Calculations on GaAl2PN2 [Cm, monoclinic] with DFT (PBEsol) yield a lowest optical phonon at the zone centre (negative if imaginary) of 154.1 cm⁻¹, a mean linear thermal expansion coefficient at 300 K of 3.797 10⁻⁶/K, a mean Grüneisen parameter at 300 K of 0.715, a heat capacity at constant pressure at 300 K of 110.28 J/(mol K) and an entropy at 298.15 K of 99.84 J/(mol K).
Experiment gives CaMoO4 (I41/a) a linear thermal expansion coefficient of 15.9 10⁻⁶/K (scheelite, polycrystal, 298 to 1123 K, dilatometry), a Grüneisen parameter of 0.884 (293 K, Hill average from single-crystal elastic constants), a heat capacity of 114.3 J/(mol K) (single crystal, 298 K) and a standard entropy of 122.2 J/(mol K) (298.15 K, low-temperature calorimetry). With PET-OMAD-S (machine-learned potential), we obtain for scheelite-type CaMoO4 [I41/a] a lowest optical phonon at the zone centre (negative if imaginary) of 103.3 cm⁻¹, a mean linear thermal expansion coefficient at 300 K of 14.50 10⁻⁶/K, a mean Grüneisen parameter at 300 K of 1.418, a heat capacity at constant pressure at 300 K of 116.28 J/(mol K) and an entropy at 298.15 K of 124.98 J/(mol K).